First-principles data

We ran DFT-r2SCAN on CuLa₂P₂O [C2/m] (T = 600 K) and found that its median speed of the phonons responsible for heat conduction along the hardest heat-flow direction is 1.8 km s⁻¹ and its median lifetime of phonons carrying heat along the worst-conducting direction is 7.1 ps.
We ran r2SCAN+rVV10 on AlCdSbTe [R3m] and found that its hole effective mass m_h* in the (001) plane is 0.32 m₀ and its effective hole mass along the crystallographic c axis is 1.1 m₀.
We ran r2SCAN+rVV10 on a small electron polaron in HgNO₄H [P2₁/c] and found that its energy gain of the trapped state over the delocalized state is 0.04 eV, its E_c − E_t is 1.14 eV, its lattice deformation energy is 1.10 eV and its hopping barrier is 0.04 eV.
We ran HSE06 + SOC on holes in Ba3SrMg4F16 [Cm] (remark: The holes are so heavy that they may hop rather than move in bands, which the calculation assumes) and found that its 600 K Seebeck coefficient when doped to 1e+18 carriers per cubic centimeter is 788 uV/K, its 600 K Seebeck coefficient when doped to 1e+19 carriers per cubic centimeter is 589 uV/K, its 600 K Seebeck coefficient when doped to 1e+20 carriers per cubic centimeter is 391 uV/K and its 600 K Seebeck coefficient when doped to 1e+21 carriers per cubic centimeter is 197 uV/K.
When Ca3Ni2Cu2P4 [P-3m1] is calculated with DFT-r2SCAN, the enthalpy of formation is -0.9 eV per atom.
We ran r2SCAN+rVV10 with HSE06 band edges on Ni substituting for Al in Al₂BaTe₄ [P4/nbm] (2c lattice site at (0.75, 0.25, 0) in reduced coordinates) and found that its (+1/0) level relative to the valence band maximum is 0.28 eV, its donor ionization energy (+1/0) is 1.98 eV, its acceptor ionization energy (0/−1) is 1.05 eV and its (0/−1) level's depth below the conduction band minimum is 1.20 eV.
When AuNb [Cmme] is calculated with HISS, the calculated bandgap is 0.0 eV.
When La₃Sb₅O₁₂ [I-43m] is calculated with DFT-r2SCAN, the incompressibility K is 57.9 GPa.
We ran PET-OMat-S (machine-learned potential) on Sn₃Cu₂Ag₂Pd₅ [Imm2] (uniaxial [001] strain of -1.2%) and found that its atomic volume is 17 Å^3/atom.
We ran DFT-r2SCAN on β-TeO₃ (external pressure of 4 GPa) and found that its atomic volume is 11 Å^3/atom. Experimentally, TeO3 (R-3c) at ambient pressure has a volume of 11.35 Å³/atom (diffraction).
When La₄Te₃S [Cmmm] is calculated with r2SCAN+rVV10, the volume-normalized absorption cross section of a small nanosphere in water (400–700 nm) is 19 μm²/μm³ and the volume-normalized absorption cross section of a small nanosphere in water (700–1350 nm) is 18 μm²/μm³.
When Ag2SiO3 [P212121] is calculated with DFT-HSE06, the atomic volume is 14 Å^3/atom. Experimentally, it has a volume of 13.35 Å³/atom (diffraction).
When C₅H₆N₂O₄ [C2/c] is calculated with r2SCAN+rVV10 shifted to the HSE06 gap, the n_∞ is 1.71, the optical permittivity ε_opt is 2.92, the real refractive index (589 nm) is 1.74, the Δn(λ → ∞) is 0.167, the refractive-index anisotropy at 589 nm is 0.183 and the reciprocal dispersive power is 31.
We ran DFT-r2SCAN on the (001) surface of Nb3P [P42/n] (ending in Nb (out of NbP) over P (out of NbP) and 2 Nb) and found that its mean of the two principal surface stresses (tension positive) is 2.8 N/m.
We ran r2SCAN+rVV10 with HSE06 band edges on Pm-3m SrTiO3(110) on P-4m2 Ga2AsP(100) [zincblende (110)], fit 4 and found that its valence band offset of the film with respect to the substrate is -1.99 eV and its conduction band offset of the film with respect to the substrate is -0.413 eV.
We ran DFT-HSE06 on MnNaKH₆ [P4₂/mmc] and found that its calculated bandgap is 3.9 eV.
We ran r2SCAN+rVV10 with HSE06 band edges on N on Se's site in Sr2GeSe4 [Ama2] (site 4b at 0.25 0.08 0.81) and found that its (+2/+1) level relative to the valence band maximum is 0.15 eV, its (+2/+1) level's depth below the conduction band minimum is 2.55 eV, its (+1/0) level relative to the valence band maximum is 0.32 eV, its donor ionization energy (+1/0) is 2.38 eV, its acceptor ionization energy (0/−1) is 0.84 eV and its (0/−1) level's depth below the conduction band minimum is 1.86 eV.
When SrAg2CoF8 [P1] is calculated with r2SCAN+U shifted to the HSE06 gap, the index of refraction at 589 nm along a principal axis tilted 29° from b is 1.89, the n(589 nm) at 31° from the a axis is 2.04 and the 589 nm refractive index for polarization 20° off the c-axis is 2.46.
We ran DFT-r2SCAN on Bi₁₃O₂₀ [I23] and found that its total magnetic moment per atom is 0.0 μB per atom.
When Pnnm NiSb2(010) on Pnma CaSc2O4(001) is calculated with r2SCAN+rVV10, the shortest nearest-neighbour distance across the interface is 2.05 Å and the interfacial dipole is 0.89 eV.
We ran DFT-HSE06 on F substituting for Se in Ca₃SeS₂ [P-3m1] and found that its (+1/0) level relative to the valence band maximum is 3.06 eV and its donor ionization energy (+1/0) is 0.05 eV.
We ran DFT (LDA) on ZnNiHfMg [F-43m] (at the lattice parameters of MgHfPtZn) and found that its D(E) averaged from about 0.2 eV below to about 0.2 eV above E_F is 0.574 states/eV per atom, its mean magnitude of the group velocity on the Fermi surface is 4.027 10⁵ m/s and its largest local spin magnetic moment μ_spin is 0.000 Bohr magnetons.
When Pt₄MgLa₂Si₃(112) [P-4m2] (outermost layer PtSi, subsurface La₂MgPt₂Si) is calculated with DFT-r2SCAN, the work function Φ is 3.6 eV.
When Ba2ZnO3 [C2/c] is calculated with DFT-r2SCAN, the electron effective mass along b is 0.35 m₀, the electron mass in a direction 25° away from the perpendicular to the b–c plane is 0.40 m₀ and the effective mass m_n* for electrons 25° away from the c axis is 0.44 m₀.
We ran r2SCAN+rVV10 on Cs2NiCrS4 [Fddd] and found that its electron band mass is 4.10 m₀.
When SnAl₂MgO₆ [R3] is calculated with DFT-PBEsol, the bulk modulus is 194 GPa.
When TiTeSe₄ [C2/m] is calculated with r2SCAN+rVV10, the calculated E_g (1L) is 0.38 eV, the calculated smallest direct gap of the isolated layer is 0.43 eV and the calculated monolayer bandgap with SOC is 0.33 eV.
When WV₂Ge₆ [C222] is calculated with DFT-r2SCAN, the second-order elastic constant C11 is 285 GPa, the second-order elastic constant C12 is 60.9 GPa, the second-order elastic constant C13 is 75.1 GPa, the second-order elastic constant C22 is 298 GPa, the second-order elastic constant C23 is 73.1 GPa and the second-order elastic constant C33 is 362 GPa.
We ran r2SCAN with HSE06 band edges on Sm substituting for Ga in hexagonal Ga₂S₃ (6a (0.01, 0.33, 0), allowed μ_i giving the lowest defect ΔH_f) and found that its defect formation enthalpy with the Fermi energy at midgap is 1.50 eV.
We ran r2SCAN+DMFT at 600 K with a fixed double counting, paramagnetic on MnTa₂Ti [F-43m] (double counting: fixed, bands: r2scan, kelvin: 600) and found that its charge gap of the paramagnetic DMFT solution is 0.0 eV, its DMFT mass renormalization is 1.23, its γ_DMFT per f.u. is 16.4 mJ/(mol K²), its long-lived local magnetic moment (DMFT) is 0.61 Bohr magnetons and its equal-time local moment from DMFT is 2.15 Bohr magnetons.
We ran r2SCAN+U on CrVCl4 [C2/c] and found that its calculated E_g^dir is 1.62 eV.
We ran DFT-r2SCAN on RuW₃V₆ [P2₁/m] and found that its mean Bader basin volume V_Bader of V is 10.6 Å³, its mean Bader basin volume V_Bader of W is 19.0 Å³ and its mean Bader basin volume V_Bader of Ru is 19.0 Å³.